Simulation summary

r²SCAN run on tetragonal Nb2 Ti1 V1 (No. 123) finished: mean interband ε2 from 800 to 2500 nm = 48
r²SCAN run on hexagonal Au2 Cu3 La1 (No. 191) finished: nearest neighbours (Cu–Au) = 2.65 Å, nearest neighbours (La–Au) = 3.10 Å
HSE run on hexagonal Gd1 H2 I4 Y1 (No. 187) finished: theoretical least direct gap = 3.84 eV, theoretical band gap with spin-orbit coupling = 3.36 eV
r2SCAN+rVV10 run on monoclinic C6H6O4 (No. 11) finished: electrons per atom (filled shells, C 2p) = 2.6, band centre from the valence band top (filled shells, C 2p) = -4.06 eV, electrons per atom (filled shells, H 1s) = 0.8, band centre from the valence band top (filled shells, H 1s) = -4.51 eV, electrons per atom (filled shells, O 2p) = 4.3, band centre from the valence band top (filled shells, O 2p) = -3.70 eV
r²SCAN run on orthorhombic Ba2 In3 Sr1 (No. 65) finished: elastic constant (C11) = 54.2 GPa, elastic constant (C12) = 4.1 GPa, elastic constant (C13) = 22.5 GPa, elastic constant (C22) = 54.9 GPa, elastic constant (C23) = 20.1 GPa
r²SCAN run on Hg2As3P (P21), (10-1) surface finished: surface energy = 0.28 J/m²
r2SCAN + SOC run on beta-MgMoO4, holes (remark: The holes are so heavy that they may hop rather than move in bands, which the calculation assumes) finished: Seebeck coefficient at 900 K (doping 1e+18 per cm³) = 870 μV/K, Seebeck coefficient at 900 K (doping 1e+19 per cm³) = 672 μV/K, Seebeck coefficient at 900 K (doping 1e+20 per cm³) = 474 μV/K, Seebeck coefficient at 900 K (doping 1e+21 per cm³) = 279 μV/K
PBE0 run on layered LiCoO2 (R-3m) finished: bulk modulus = 168 GPa; vs lab value: bulk modulus 141 GPa (layered rhombohedral (O3), powder, 300 K, high-pressure synchrotron XRD)